Computed values

r²SCAN run on ordered RhGe0.5Si0.5 (No. 11) finished: 46 component of the elastic stiffness tensor in Voigt notation = -3.0 GPa
strained cells' levels (r2SCAN, without spin-orbit coupling) run on MoSBr (No. 216), temperature: 900, bands: hse06, carriers: electrons, doping: 19 finished: CBM deformation potential E_def = 2.5 eV
r²SCAN run on Cs3LaF6 (No. 12) finished: effective mass of conduction electrons along a direction inclined 5° to the reciprocal lattice vector a* = 0.47 m_0, electron mass parallel to the b-axis = 0.51 m_0, electron effective mass at 5° from the c axis = 0.60 m_0
r2SCAN+U run on Na2NiVF7 (No. 74) finished: shear modulus μ = 35.2 GPa, Young's modulus = 89.5 GPa, Poisson ratio = 0.27, crystal density = 3.48 g/cm3, bulk modulus under hydrostatic loading = 65.0 GPa, Ranganathan–Ostoja-Starzewski anisotropy index = 0.13
r²SCAN run on YFeRuB2 (No. 119) finished: 11 component of the elastic stiffness tensor in Voigt notation = 180 GPa, 12 component of the elastic stiffness tensor in Voigt notation = 67.1 GPa, 13 component of the elastic stiffness tensor in Voigt notation = 54.9 GPa, 33 component of the elastic stiffness tensor in Voigt notation = 155 GPa, 44 component of the elastic stiffness tensor in Voigt notation = 92.1 GPa, 66 component of the elastic stiffness tensor in Voigt notation = 128 GPa
r2SCAN+U run on Na2Mn3Cl8 (No. 166), at 300 K finished: phonon thermal conductivity (κ_ph) = 1.5 W/m·K, lattice thermal conductivity without isotope scattering = 1.5 W/m·K, κ_lat (grain size 100 nm) = 1.3 W/m·K, thermal diffusivity due to phonons = 0.94 mm²/s, volumetric heat capacity at constant volume = 1.62 MJ/(m³ K), anharmonic phonon linewidth as a percentage of phonon frequency (weighted by heat capacity) = 4.9
HSE06 run on K2TlBi (Pbcm) finished: calculated E_g (with SOC) = 0.00 eV
r2SCAN+D3(BJ) run on NbTe2 (No. 187), -1% uniaxial strain along [1-100] finished: V/N = 26.5 A^3/atom; vs measured: unstrained NbTe2 (C2/m): volume 26.20 Å³/atom (diffraction)
r²SCAN run on Li2AgF5 (C2/c), (11-2) surface finished: surface energy = 0.30 J/m2
r²SCAN run on La5Si3N9 (No. 64) finished: E above hull = 0.0 meV per atom, cohesive energy E_c = 6.10 eV per atom, crystal density = 6.14 g/cm3
r²SCAN run on K3NaZn2Sn2 (No. 6) finished: electric field gradient (EFG) V_zz at sodium nuclei = 0.45 ×10²¹ V/m², electric field gradient asymmetry η at the sodium nucleus = 0.62, absolute value of eQV_zz/h at the sodium nucleus = 1.12 MHz, highest nuclear quadrupole resonance frequency of sodium = 0.596 MHz, electric field gradient (EFG) V_zz at zinc nuclei = -12.8 ×10²¹ V/m², electric field gradient asymmetry η at the zinc nucleus = 0.19
GGA-PBEsol run on Ta5Ru (No. 12), +3% uniaxial strain along [010] finished: V/N = 17.0 A^3/atom